Calculated properties

monoclinic ScZnBO$_4$ in P2$_1$/m (temperature: 300) was studied in Boltzmann equation in PET-MAD, on a structure that the potential relaxed and DFT didn't, where its mean lattice thermal conductivity at 300 K by the Boltzmann equation in a learned potential equals 4.12 W/(m K), its lattice thermal conductivity in its best direction at 300 K by the Boltzmann equation in a learned potential equals 5.13 W/(m K), its lattice thermal conductivity in its worst direction at 300 K by the Boltzmann equation in a learned potential equals 2.25 W/(m K), its ratio of the best direction's lattice thermal conductivity to the worst's at 300 K by the Boltzmann equation in a learned potential equals 2.28, its mean lattice thermal conductivity with one isotope of each element at 300 K by the Boltzmann equation in a learned potential equals 4.18 W/(m K) and its mean width of the phonons, as a share of their frequency, at 300 K by the Boltzmann equation in a learned potential equals 3.1 %.
monoclinic lithium nickel vanadium oxide Li$_3$Ni$_2$VO$_6$ in C2/m was studied in PBE+U, where its lattice constant a equals 12.71 Å, its lattice constant b equals 2.926 Å, its lattice constant c equals 6.038 Å and its β of the conventional cell equals 103.3 °.
Within DFT (PBEsol), antifluorite Li$_2$O (+1% (001) biaxial strain) is found to have a lowest optical phonon at the zone centre (negative if imaginary) of 429.2 cm⁻¹.
Ni6As in R-3 was studied in DFT (PBE), where its shear modulus equals 47 GPa and its Young's modulus equals 131 GPa.
Within DFT-LDA, trigonal GaSrGeH in P3m1 (+0.5% (0001) biaxial strain) is found to have an energy relative to the unstrained cell of 0.476 meV/atom and a mean in-plane stress, positive in tension of 0.828 GPa.
BeTiO3 in R-3c was studied in HSE06 hybrid DFT, where its theoretical least direct gap equals 4.17 eV, its density equals 3.89 g/cm³ and its energy above competing phases equals 156 meV/atom.
VCoNi in Imm2 was studied in r2SCAN meta-GGA, where its largest atomic moment equals 1.46 μB, its magnetisation equals 0.00 T, its size of the spin polarisation at Fermi level equals 0.0 % and its lead of parallel spins over the best other order equals -18 meV per magnetic atom.
Within r2SCAN meta-GGA, B1 ScSb is found to have a volume of 25.4 Å³ per atom. Measurements on ScSb (Fm-3m) find a volume of 24.87 Å³/atom (diffraction).
Within PET-OMAD-S (machine-learned potential), monoclinic hafnium titanium molybdenum nitride Hf$_3$Ti$_3$Mo$_2$N$_4$ in C2 is found to have a bulk modulus of 186 GPa.
tetragonal Rb$_2$TeI$_6$ in P4/mnc was studied in HSE06 hybrid DFT, where its theoretical least direct gap equals 2.32 eV.
hexagonal vanadium nickel antimonide VNiSb in P6$_3$/mmc was studied in r2SCAN meta-GGA, where its net moment equals 0.00 μB per atom.
Within r2SCAN meta-GGA, hexagonal Y-Sn compound Y$_5$Sn$_3$ in P6$_3$/mcm is found to have a density of 5.80 g/cm³, an energy above competing phases of -84 meV/atom, a cohesive energy of 4.66 eV/atom and a states at Fermi level of 0.51 per eV per atom.
Within B3LYP, orthorhombic niobium boride Nb$_2$B in Cmcm is found to have a density of 7.85 g/cm³.
Within r2SCAN meta-GGA, Ba2BiNbO6 in R-3 is found to have an electronic permittivity by r2SCAN of 5.47.
trigonal SnGe$_2$Te$_3$ in P3m1 was studied in r²SCAN, of the electrons alone, at long wavelengths, where its birefringence equals 0.616 and its refractive index equals 6.280.
gamma-LiIO$_3$ was studied in DFT (PBE), where its volume equals 15.3 Å³ per atom. Experimentally, it has a volume of 14.56 Å³/atom (diffraction).
w-BN in P63mc (+3% biaxial strain in the (0001) plane) was studied in r2SCAN meta-GGA, where its lowest optical phonon at the zone centre (negative if imaginary) equals 482.9 cm⁻¹ and its mean electronic relative permittivity equals 4.516. In experiments on unstrained BN (cubic), the electronic permittivity is 4.5 (polycrystal, 298 K, hot-pressed compact of crystallites, infrared reflectivity oscillator analysis).
Within r²SCAN+rVV10, TlSe-type GaInTe$_2$ in I4/mcm is found to have a theoretical band gap of 0.00 eV.
Within r²SCAN+D4, zinc-blende CdS is found to have a static permittivity of 8.9. In the lab, CdS (P63mc) shows a static permittivity of 9.5 (298 K).
PbFCl-type LaSF (+1.5% (001) biaxial strain) was studied in DFT (PBEsol), where its energy relative to the unstrained cell equals 3.583 meV/atom and its mean in-plane stress, positive in tension equals 2.174 GPa.
Within PET-OMat-S+D3(BJ) (machine-learned potential), 2H-WSSe (+2% (0001) biaxial strain) is found to have an energy relative to the unstrained cell of 11.32 meV/atom and a mean in-plane stress, positive in tension of 4.735 GPa.
Within PET-OMAD-S (machine-learned potential), rhombohedral SnCdSSe in R3m is found to have a volume of 23.0 Å³ per atom.
Within PBEsol with the coupling to phonons, rhombohedral Sr-Cu-Ga compound Sr$_2$CuGa in R3m is found to have a Sommerfeld coefficient γ of 11.36 mJ/(mol K²).
Within r2SCAN meta-GGA, tetragonal strontium aluminum silicide SrAl$_2$Si$_2$ in P4/nmm is found to have an energy of formation of -0.23 eV per atom.
Within r2SCAN meta-GGA, BaMg2Ga2N4 in Cm is found to have a density of 5.27 g/cm³, an energy above competing phases of -21 meV/atom and a cohesive energy of 4.16 eV/atom.
monoclinic Al$_2$Tc$_2$GeSi in Pc was studied in r2SCAN meta-GGA, where its density equals 7.07 g/cm³ and its cohesive energy equals 5.24 eV/atom.
Within r²SCAN+rVV10, the (0001) Hf$_2$CS MAX phase surface (alternative termination) is found to have a surface energy of 2.42 J/m².
Within DFT (PBE), hexagonal yttrium indium oxide YInO$_2$ in P6$_3$/mmc is found to have a density of 5.80 g/cm³, an energy above competing phases of 249 meV/atom and a cohesive energy of 5.50 eV/atom.
CaGaAl in Pnma was studied in r2SCAN meta-GGA, where its share of sunlight that a flat surface absorbs equals 43 %, its plasmonic quality −ε1/ε2 at 350 nm equals 0.74, its reflectance at 350 nm equals 66 %, its transmittance of daylight through a film 10 nm thick equals 14 %, its contrast of the reflectance between polarisations at 350 nm equals 4 points and its ratio of the second-greatest to the greatest of the three principal plasma energies equals 0.94.
CaGa2N2 in P63/mmc was studied in HSE06 hybrid DFT, where its volume equals 13.2 Å³ per atom.
Within r²SCAN+D4, monoclinic C$_2$H$_2$NI in C2/m is found to have a volume of 15.9 Å³ per atom.
Within r²SCAN+rVV10, hexagonal potassium molybdenum sulfide KMo$_3$S$_3$ in P6$_3$/m is found to have a ratio of the second-greatest to the greatest of the three principal plasma energies of 0.01.